MACE-MPA-0 (machine-learned potential) predicts that SnCrSrCaO6 (#216) (remark: without LO-TO splitting) has a highest phonon wavenumber at q = 0 (without LO–TO splitting) of 756 cm^-1.
GGA-PBEsol predicts that GaAlY2ScN5 (#8) (remark: without LO-TO splitting) has a highest phonon wavenumber at q = 0 (without LO–TO splitting) of 668 cm^-1.
GGA-PBEsol predicts that PbBaBO3Br (#143) (+2.4% isotropic strain within the (0001) plane) (remark: without LO-TO splitting) has a highest phonon wavenumber at q = 0 (without LO–TO splitting) of 1181 cm^-1.
r²SCAN+U gives MnP2O6 (C2/c) (remark: without LO-TO splitting) a highest phonon wavenumber at q = 0 (without LO–TO splitting) of 1258 cm^-1.
LDA predicts that CdCo3Ca2 (#166) (remark: without LO-TO splitting) has a highest phonon wavenumber at q = 0 (without LO–TO splitting) of 247 cm^-1.
SevenNet-0+D3(BJ) (machine-learned potential) predicts that ScZr2NbO8 (I-4) (remark: without LO-TO splitting) has a highest phonon wavenumber at q = 0 (without LO–TO splitting) of 762 cm^-1.
GGA-PBEsol gives YIn2Sc4N7 (#160) (remark: without LO-TO splitting) a highest phonon wavenumber at q = 0 (without LO–TO splitting) of 616 cm^-1.
PET-OMAD-S (machine-learned potential) predicts that CdSn2PbTe4 (#25) (remark: without LO-TO splitting) has a highest phonon wavenumber at q = 0 (without LO–TO splitting) of 117 cm^-1.
PET-MAD-S 1.6 (machine-learned potential) predicts that galena (PbS) (#225) (+1% (110) biaxial strain, out-of-plane dimension fixed) (remark: without LO-TO splitting) has a highest phonon wavenumber at q = 0 (without LO–TO splitting) of 65 cm^-1. Experimentally, unstrained PbS (Fm-3m) has a highest zone-centre phonon of 65.04 cm⁻¹ (300 K, zone-centre TO phonon).
r²SCAN predicts that RbY(TeO3)2 (Pnma) (remark: without LO-TO splitting) has a highest phonon wavenumber at q = 0 (without LO–TO splitting) of 810 cm^-1.
HISS gives L12 Rh3V (remark: without LO-TO splitting) a highest phonon wavenumber at q = 0 (without LO–TO splitting) of 258 cm^-1.
GGA-PBEsol predicts that Be2Cd2MgTe5 (#119) (shear strain of +1.12% between the [001] and [110] directions) (remark: without LO-TO splitting) has a highest phonon wavenumber at q = 0 (without LO–TO splitting) of 460 cm^-1.
r²SCAN gives InFe2CuSe4 (#121) (remark: without LO-TO splitting) a highest phonon wavenumber at q = 0 (without LO–TO splitting) of 225 cm^-1.
GGA-PBEsol gives TaCa2CsO5 (#71) (remark: without LO-TO splitting) a highest phonon wavenumber at q = 0 (without LO–TO splitting) of 715 cm^-1.
PET-OMat-S (machine-learned potential) predicts that CuNiSr2P2 (#187) (remark: without LO-TO splitting) has a highest phonon wavenumber at q = 0 (without LO–TO splitting) of 286 cm^-1.
r²SCAN+D3(BJ) gives B2NP (#115) (remark: without LO-TO splitting) a highest phonon wavenumber at q = 0 (without LO–TO splitting) of 996 cm^-1.